First-principles data

1. YRh3C (space group Pm-3m): DFT (PBEsol) density 9.716 g/cm³, mean distance to the nearest neighbour 2.231 Å, lattice constant a 4.121 Å, mean distance from the C site to its 6 nearest neighbours 2.061 Å; vs experimental value: a = 4.126 Å (powder)
2. Cs2PtC2 (space group P-3m1): DFT (r2SCAN) density 5.51 g/cm³, energy above competing phases -52 meV/atom, cohesive energy 4.63 eV/atom